formula	symmetry	system	lab value	theory	remark	result
Ca₂TiO₄	Pnma, No. 62	native Ti interstitial	-	r2SCAN with HSE06 band edges	further charges may be stable	N_unpaired (q = +4) 0.00; N_unpaired (q = +3) 1; N_unpaired (q = +1) 3; N_unpaired (q = 0) 2
SO₂ (sulfur dioxide)	Aea2, No. 41	-	SO2 (Aea2): refractive index 1.48 (film, at 670 nm, 85 K, two-angle laser interferometry)	r2SCAN+rVV10 shifted to the HSE06 gap	-	long-wavelength refractive index 1.66; electronic dielectric constant 2.77; real refractive index (589 nm) 1.70; long-wavelength Δn 0.163; refractive-index anisotropy at 589 nm 0.179; V-number 29
Al₄GeS₇	Pmn2₁, No. 31	p-type transport	-	HSE06 with spin–orbit coupling	-	absolute Seebeck coefficient S(T = 600 K) at doping level N = 1e+18 cm⁻³ 773 μV K⁻¹; absolute Seebeck coefficient S(T = 600 K) at doping level N = 1e+19 cm⁻³ 574 μV K⁻¹; absolute Seebeck coefficient S(T = 600 K) at doping level N = 1e+20 cm⁻³ 376 μV K⁻¹; absolute Seebeck coefficient S(T = 600 K) at doping level N = 1e+21 cm⁻³ 172 μV K⁻¹
NbSe₂Br₂	C2/m, No. 12	-	-	r2SCAN with spin–orbit coupling	The undoped crystal's own electrons and holes change the coefficient by 10 μV/K or more up to 10¹⁹ per cm³ at 900 K, and the second set's often at heavier doping and lower temperature too. Those values, of which some even have their sign reversed, hang on the gap, and on giving electrons and holes the same relaxation time. r2SCAN usually makes a gap too narrow. HSE06 gives these bands a gap of 1.73 eV	intrinsic σ/τ along the most conductive axis at 600 K 0.0015 ×10¹⁸ per Ω m s; intrinsic σ/τ along the most conductive axis at 900 K 0.074 ×10¹⁸ per Ω m s; undoped conductivity-to-relaxation-time ratio in the second most conductive principal direction at 600 K 0.00059 ×10¹⁸ per Ω m s; undoped conductivity-to-relaxation-time ratio in the second most conductive principal direction at 900 K 0.025 ×10¹⁸ per Ω m s; relaxation-time-normalized conductivity at 600 K (undoped, third-highest principal value) 0.00020 ×10¹⁸ per Ω m s; relaxation-time-normalized conductivity at 900 K (undoped, third-highest principal value) 0.0095 ×10¹⁸ per Ω m s
B20 cobalt monosilicide	-	Pt at infinite dilution	-	r²SCAN	it replaces Co; with a chemical potential of -0.71 eV for the replaced atom	solution energy relative to the elemental solute -0.21 eV
Fm-3m RbCl(110) on P2/c InTaO4(110)	-	-	-	r2SCAN+rVV10	-	ideal work of separation 0.575 J/m²; minimum atom–atom distance between film and substrate 2.50 angstrom; interface dipole potential -1.15 eV
Ti₄Ni₁₅Cu	P4/mmm, No. 123	-	-	r²SCAN	-	E_f -0.35 eV per atom
Sr₃Zn₉Ga₂	Immm, No. 71	-	-	r²SCAN	-	ρλ product along the least favorable axis 23.1 ×10⁻¹⁶ Ω m²
Ag₂Se (silver selenide)	Cmcm, No. 63	-	-	r²SCAN	-	optical reflectivity R at 450 nm 41 %; optical reflectivity R at 550 nm 36 %; optical reflectivity R at 633 nm 37 %; optical reflectivity R at 650 nm 37 %
zircon scandium vanadate	-	-	-	GGA-PBEsol	-	stiffness matrix element C44 27.55 GPa; highest zone-center phonon frequency of the computed cell 922.2 cm-1; Poisson's ratio (Hill) 0.367; polycrystalline longitudinal sound velocity 7.681 km s⁻¹; transverse acoustic velocity v_T in polycrystalline form 3.521 km s⁻¹; Debye temperature from elastic constants 521.0 K
(312) LiNi₅Sn₃ surface	Cmcm, No. 63	spin-restricted	-	r²SCAN	-	vacuum work function 3.82 eV
MnVTe₄	P2/m, No. 10	-	-	r2SCAN+rVV10	-	Mn-site V_zz 1.54 ×10²¹ V/m²; EFG asymmetry (Mn) 0.72; Mn quadrupolar coupling magnitude 12.3 MHz; max. NQR freq. (Mn) 3.41 MHz; V-site V_zz 3.74 ×10²¹ V/m²; EFG asymmetry (V) 0.73
NbW₂S₅Te	Cm, No. 8	-	-	HSEsol	-	DOS within ~0.4 eV of E_F 0.269 states/eV per atom
Sr₂ZnSn₃	Pmm2, No. 25	Mössbauer signal from 119Sn nuclei	-	r²SCAN	-	site-averaged isomer shift δ_IS (CaSnO₃ or SnO₂ reference) 1.94 mm/s
CsPt₂Se₃	R3̄m, No. 166	CB electrons	-	HSE06 with spin–orbit coupling	-	absolute Seebeck coefficient S(T = 300 K) at doping level N = 1e+18 cm⁻³ -489 μV K⁻¹; absolute Seebeck coefficient S(T = 300 K) at doping level N = 1e+19 cm⁻³ -294 μV K⁻¹; absolute Seebeck coefficient S(T = 300 K) at doping level N = 1e+20 cm⁻³ -122 μV K⁻¹; absolute Seebeck coefficient S(T = 300 K) at doping level N = 1e+21 cm⁻³ -31 μV K⁻¹
Ta₂Au	P4₂/mnm, No. 136	-	-	G₀W₀@r2SCAN	-	inelastic lifetime τ of 2 eV electrons in the G0W0 approximation 5.7 fs; mean free path for inelastic scattering of 2 eV electrons at the G0W0 level 1.3 nm; mean free path for inelastic scattering of 5 eV electrons at the G0W0 level 0.3 nm; inelastic lifetime τ of 2 eV holes in the G0W0 approximation 4.5 fs; hot-hole inelastic mean free path λ_h at 2 eV from one-shot GW 0.8 nm
GaSbO₄ (gallium antimonate)	Cmmm, No. 65	-	-	HSE06	-	calculated direct band gap 2.99 eV
Mg₁₄MnCu	P6̄m2, No. 187	-	-	r²SCAN	-	DOS at the Fermi level 0.37 per eV per atom
C₆H₈N₂O₂S₂	P2₁/c, No. 14	-	-	HSE06	-	calculated E_gap 3.96 eV
BaMnSO	P21/m	-	-	HSE06	-	calculated E_gap 3.15 eV
Pd₈Bi₂As	C2/m, No. 12	-	-	r²SCAN	-	mean Bader basin volume V_Bader of Pd 16.7 Å3; mean Bader basin volume V_Bader of Bi 20.1 Å3; mean Bader basin volume V_Bader of As 14.1 Å3
CrCl3	C2/m	at 600 K	-	r2SCAN+U+rVV10	-	phonon frequency below which 50% of the heat is carried for a grain size of 100 nm 71 cm-1; phonon frequency below which 90% of the heat is carried for a grain size of 100 nm 164 cm-1
ScTi3Rh12	P4/mmm	-	-	r²SCAN	metallic, and in good metals electrons carry most of the heat	bulk/shear modulus ratio 1.93; compressional wave velocity 6.20 km s⁻¹; shear sound velocity 3.43 km s⁻¹; average sound velocity 3.83 km s⁻¹; Debye temperature (Θ_D) 471 K; κ_L,min 1.2 W/mK
MgFe₂NiC	P4/mmm, No. 123	-	-	r²SCAN	-	volume-normalised absorption cross-section of a small spherical particle in water over 400–700 nm 18 μm²/μm³; volume-normalised absorption cross-section of a small spherical particle in water over 700–1350 nm 7.8 μm²/μm³